Compound; Space group; experiment; Method; Heat capacity at constant pressure at 300 K by PBEsol [J/(mol K)]
Tm₄RuHg₂Tl; P4/mmm; -; PBEsol, quasi-harmonic to first order, at constant pressure, with the electrons' part, if any; 204.8
CeRh₄B₄; P4₂/nmc; -; PBEsol, quasi-harmonic to first order, at constant pressure, with the electrons' part, if any; 191.7
BeSi₂As₂; I4₁/amd; -; PBEsol, quasi-harmonic to first order, at constant pressure; 102.0
Ca₂MgNi₃N₃; P4₂/mmc; -; PBEsol, quasi-harmonic to first order, at constant pressure, with the electrons' part, if any; 186.3
LiMgGa₄; P-6m2; -; PBEsol, quasi-harmonic to first order, at constant pressure; 147.0
Zr₂BS MAX phase; -; heat capacity = 87.88 J/(mol K) (polycrystal, 99.03% dense, 295 K); PBEsol, quasi-harmonic to first order, at constant pressure; 85.2
La₃Tl₄Ge; I4/mcm; -; PBEsol, quasi-harmonic to first order, at constant pressure, with the electrons' part, if any; 204.8
YZn2; Imma; -; PBEsol, quasi-harmonic to first order, at constant pressure, with the electrons' part, if any; 75.3
ZrBeB; I4₁md; -; PBEsol, quasi-harmonic to first order, at constant pressure; 55.5
Ho₃ScAs₄; Pm-3m; -; PBEsol, quasi-harmonic to first order, at constant pressure, with the electrons' part, if any; 193.6
CuPS₃; C222₁; -; PBEsol, quasi-harmonic to first order, at constant pressure, with the electrons' part, if any; 108.5
EuHfZr₂N₄; R3m; -; PBEsol, quasi-harmonic to first order, at constant pressure, with the electrons' part, if any; 165.6
Hf₂Ti₄CN; Immm; -; PBEsol, quasi-harmonic to first order, at constant pressure; 169.6
PaBO₄; I4₁/amd; -; PBEsol, quasi-harmonic to first order, at constant pressure; 102.0
hübnerite (manganese tungstate) (MnWO4); -; heat capacity = 29.7 cal/(mol K) (298 K); PBEsol, quasi-harmonic to first order, at constant pressure, with the electrons' part, if any; 115.2
ErGa3; Pm-3m; -; PBEsol, quasi-harmonic to first order, at constant pressure, with the electrons' part, if any; 100.8
Sc₂Pt₅Be₂Al; P4/mbm; -; PBEsol, quasi-harmonic to first order, at constant pressure; 227
YB12; Fm-3m; -; PBEsol, quasi-harmonic to first order, at constant pressure, with the electrons' part, if any; 170
TbNi2In; Fm-3m; -; PBEsol, quasi-harmonic to first order, at constant pressure, with the electrons' part, if any; 102.0
Zr₅Si₃B; P6₃/mcm; -; PBEsol, quasi-harmonic to first order, at constant pressure, with the electrons' part, if any; 203.4
HfGeTe; P4/nmm; -; PBEsol, quasi-harmonic to first order, at constant pressure, with the electrons' part, if any; 73.5
CaPtAs; I4₁md; -; PBEsol, quasi-harmonic to first order, at constant pressure; 73.5
L12 YIn₃; -; -; PBEsol, quasi-harmonic to first order, at constant pressure, with the electrons' part, if any; 101.6
ZnHf(BO3)2; R-3; -; PBEsol, quasi-harmonic to first order, at constant pressure; 164
TbNiPdP2; I-4m2; -; PBEsol, quasi-harmonic to first order, at constant pressure, with the electrons' part, if any; 118.5
AcB₂C₂; P4/mbm; -; PBEsol, quasi-harmonic to first order, at constant pressure; 74.0
tetragonal lanthanum oxyfluoride (LaOF); -; -; PBEsol, quasi-harmonic to first order, at constant pressure; 67.2
YbAg; Pm-3m; -; PBEsol, quasi-harmonic to first order, at constant pressure, with the electrons' part, if any; 52.8
SmPaC₂; R-3m; -; PBEsol, quasi-harmonic to first order, at constant pressure, with the electrons' part, if any; 89.6
DyCu₄In; F-43m; -; PBEsol, quasi-harmonic to first order, at constant pressure, with the electrons' part, if any; 147.6
rocksalt ThGe; -; -; PBEsol, quasi-harmonic to first order, at constant pressure; 49.2
ZrAl₄C₄; P-3m1; -; PBEsol, quasi-harmonic to first order, at constant pressure; 158.4